Calculated properties

TiWSi4 (space group F222)
functional: r2SCAN+SOC
formation energy: -0.38 eV per atom

Zn2AuAl (space group P4/mmm)
functional: DFT (r2SCAN)
formation energy: -0.06 eV per atom

Sr2CaBi2 (space group Cmc21)
functional: DFT (LDA)
remark: doubtful: it includes the strain energy of another functional's geometry
formation energy: -1.00 eV per atom

La2FePtO6 (space group P-1)
functional: r2SCAN+U
formation energy: -2.51 eV per atom

CaHfCu4Al2 (space group P-6m2)
functional: DFT (r2SCAN)
formation energy: -0.28 eV per atom

TlGaTe2 (space group P3m1)
functional: r2SCAN+rVV10
formation energy: -0.23 eV per atom

AgAsSe3 (space group P21/c)
functional: r2SCAN+rVV10
formation energy: -0.08 eV per atom

chalcopyrite-type NaPN2
functional: r2SCAN+rVV10
formation energy: -0.86 eV per atom

bismuth triselenide (space group P321)
functional: vdW-DF3-opt2
formation energy: -0.36 eV per atom
experiment: Bi2Se3 (R-3m): formation enthalpy = -140.2 kJ/mol (298 K)

Rb4Ge(P2S6)2 (space group C2/c)
functional: r2SCAN+D3
formation energy: -0.82 eV per atom

WMoSe3Te (space group P3m1)
functional: r2SCAN+rVV10
remark: doubtful: it includes the strain energy of another functional's geometry
formation energy: -0.54 eV per atom

YZr2Ni3InBi2 (space group Imm2)
functional: r2SCAN+rVV10
formation energy: -0.61 eV per atom

In3Al2P3Sb2 (space group R3m)
functional: PET-OMat-S+D3(BJ) (machine-learned potential)
formation energy: -0.14 eV per atom

NiAl2O3(O2) (space group P21/c)
functional: r2SCAN+U
formation energy: -2.40 eV per atom

Ca3Au4In2Ga2 (space group P-3m1)
functional: DFT (r2SCAN)
formation energy: -0.66 eV per atom

Y5Pb3 (space group P63/mcm)
functional: DFT (LDA)
formation energy: -0.68 eV per atom
experiment: formation enthalpy = -519 kJ/mol (by direct synthesis calorimetry)

Sc3Pt2Ga9 (space group Immm)
functional: DFT (r2SCAN)
formation energy: -0.65 eV per atom

SrCa3Rh8 (space group R3m)
functional: DFT (r2SCAN)
formation energy: -0.39 eV per atom

Ti2WSi6 (space group C222)
functional: DFT (r2SCAN)
formation energy: -0.47 eV per atom

Ti3Ru3Ir2RhAl3 (space group Imm2)
functional: DFT (r2SCAN)
formation energy: -1.08 eV per atom

Sc3ZnC4 (space group Immm)
functional: DFT (r2SCAN)
formation energy: -0.45 eV per atom

CuAg7Zn4 (space group P-1)
functional: DFT (r2SCAN)
formation energy: -0.01 eV per atom

TlInBr3 (space group P21/c)
functional: r2SCAN+rVV10
formation energy: -0.91 eV per atom

SrMg2Hg6 (space group Immm)
functional: AM05
remark: doubtful: it includes the strain energy of another functional's geometry
formation energy: -0.29 eV per atom

PdPt2RhSe4I2F2 (space group Pm)
functional: rev-vdW-DF2
formation energy: -0.55 eV per atom

Ni5Ga2Si (space group I4/mmm)
functional: DFT (r2SCAN)
formation energy: -0.34 eV per atom

HfTi3Al2 (space group P-3m1)
functional: r2SCAN+SOC
formation energy: -0.35 eV per atom

alpha-cuprous aluminum chloride
functional: DFT (r2SCAN)
formation energy: -1.40 eV per atom

Ge0.75Pd0.25S (space group Pnma), random solid solution
functional: r2SCAN+rVV10
remark: The cell didn't keep the structure that is given, since its atoms moved up to 1.0 Å from their sites, so its values are those of a distorted form
formation energy: -0.22 eV per atom

Bi(IO3)(SeO3) (space group P21/c)
functional: r2SCAN+rVV10
formation energy: -0.86 eV per atom

PbHgS2 (space group P3m1)
functional: DFT (r2SCAN)
formation energy: -0.40 eV per atom

Ba2RhZn3 (space group Fmmm)
functional: DFT (r2SCAN)
formation energy: -0.26 eV per atom